Calculations on rhombohedral In2Al5Sb6As (space group R3m) with DFT-r2SCAN yield a calculated direct gap Eg,dir of 0.279 eV.
Calculations on trigonal Bi4As2Se3 (space group P-3m1) with DSH yield a calculated direct gap Eg,dir of 0.573 eV.
With r2SCAN+D4, we obtain for tetragonal HgBe4S5 (space group I-4m2) (-2% [110] uniaxial strain) a calculated direct gap Eg,dir of 2.391 eV.
With DFT-PBEsol, we obtain for monoclinic CsPH (space group C2/m) a calculated direct gap Eg,dir of 0.496 eV.
Calculations on monoclinic KLaTi2O6 (space group C2/m) (+2% [010] uniaxial strain) with DFT-r2SCAN yield a calculated direct gap Eg,dir of 3.978 eV.
Calculations on tetragonal In2GaAl3As6 (space group P-4m2) with M06-2X yield a calculated direct gap Eg,dir of 4.101 eV.
In experiments on PbO (P4/nmm) at ambient pressure, the smallest direct gap is 2.84 eV (300 K, optical absorption). Calculations on PbO (space group Pnma) (at 3 GPa) with DFT-HSE06 yield a calculated direct gap Eg,dir of 2.511 eV.
With DFT-HSE06, we obtain for trigonal SrBPO5 (strontium borophosphate) (space group P3221) (fixed BaBPO5 cell) a calculated direct gap Eg,dir of 6.924 eV and a median energy of optical excitations of 14.77 eV.
Calculations on tetragonal ordered AlP0.75As0.25 (space group I-42m) (uniaxial strain ∥ [001]: +2.4%, transverse dimensions constant) with SCAN yield a calculated direct gap Eg,dir of 1.945 eV.
With HLE17, we obtain for trigonal AlSiP (space group P3m1) a calculated direct gap Eg,dir of 2.670 eV.
Calculations on rhombohedral Nb2Os3Sn2 (space group R3m) with B3LYP+SOC yield a calculated direct gap Eg,dir of 1.648 eV.
Calculations on Be4SO3 (space group Amm2) (+2% biaxial strain in the (001) plane) with DFT-HSE06 yield a calculated direct gap Eg,dir of 4.320 eV.
With DFT-HSE06, we obtain for a (010) slab of monoclinic ordered Hg0.5Zn0.5S0.25Te0.75 (space group Cm) (d_slab = 6.5 Å) a calculated direct gap Eg,dir of 2.170 eV.
With DD-PBE0, we obtain for rhombohedral RbK2ScCl6 (space group R-3) (+0.5% [11-20] uniaxial strain) a calculated direct gap Eg,dir of 8.241 eV.
When unstrained WO3 (P21/c) is measured, the smallest direct gap is 3.5 eV (direct optical gap, photoelectrochemical). With DSH, we obtain for tetragonal tungstia (space group P4/ncc) (+1.5% [110] uniaxial strain) a calculated direct gap Eg,dir of 2.680 eV.
With RS-DDH, we obtain for orthorhombic Ca2ZnTe3 (space group Immm) a calculated direct gap Eg,dir of 1.482 eV.
With DFT-HSE06, we obtain for orthorhombic Nb2MoO8 (space group Cmm2) (-2.4% [010] uniaxial strain) a calculated direct gap Eg,dir of 3.176 eV, a strain-induced change in total energy of 7.866 meV per atom and a uniaxial stress σ (positive in tension) of -7.377 GPa.
Calculations on rhombohedral CSi5 (space group R32) (+1% (0001) biaxial strain, out-of-plane dimension fixed) with DFT-HSE06 yield a calculated direct gap Eg,dir of 1.582 eV, a strain-induced change in total energy of 3.158 meV per atom and a mean in-plane normal stress in the tension-positive convention of 3.111 GPa.
With DFT (LDA), we obtain for orthorhombic ordered In2S2Te0.5Se0.5 (space group Imm2) a calculated direct gap Eg,dir of 1.381 eV.
Calculations on HfIn2F8 (space group C2/m) with DFT-r2SCAN yield a calculated direct gap Eg,dir of 3.881 eV.
With vdW-DF3-opt2, we obtain for tetragonal Ca2HfO4 (space group I4/mmm) a calculated direct gap Eg,dir of 3.858 eV.
With RS-DDH, we obtain for triclinic C17H22O5S (space group P1) a calculated direct gap Eg,dir of 6.136 eV.
In experiments on BeTe (F-43m), the smallest direct gap is 4.2 eV. Calculations on trigonal BeTe (beryllium telluride) (space group P-3m1) with evGW0@PBEsol yield a calculated direct gap Eg,dir of 3.739 eV.
Measurements on BN (hexagonal layered, P63/mmc) find a smallest direct gap of 6.36 eV (film, 300 K, photocurrent excitation spectroscopy). With DD-RSH-CAM, we obtain for hexagonal BN (boron nitride) (space group P-6m2) a calculated direct gap Eg,dir of 7.176 eV.